DFT results

## IrO<sub>2</sub> (space group P4<sub>2</sub>/mnm)
PBEsol results
volume: 11 Å³/atom
measured: volume = 10.68 Å³/atom (diffraction)

## monoclinic Ga<sub>2</sub>O<sub>3</sub>, Mg–Mg defect pair (MgGa–MgGa)
PBE0 results
binding energy (positive if they attract) (Mg_Ga(0) + Mg_Ga(+1) → Mg_Ga–Mg_Ga(+1)): 0.07 eV
binding energy (positive if they attract) (Mg_Ga(0) + Mg_Ga(0) → Mg_Ga–Mg_Ga(0)): -0.03 eV
binding energy (positive if they attract) (Mg_Ga(-1) + Mg_Ga(0) → Mg_Ga–Mg_Ga(-1)): -0.11 eV
binding energy (positive if they attract) (Mg_Ga(-1) + Mg_Ga(-1) → Mg_Ga–Mg_Ga(-2)): -0.46 eV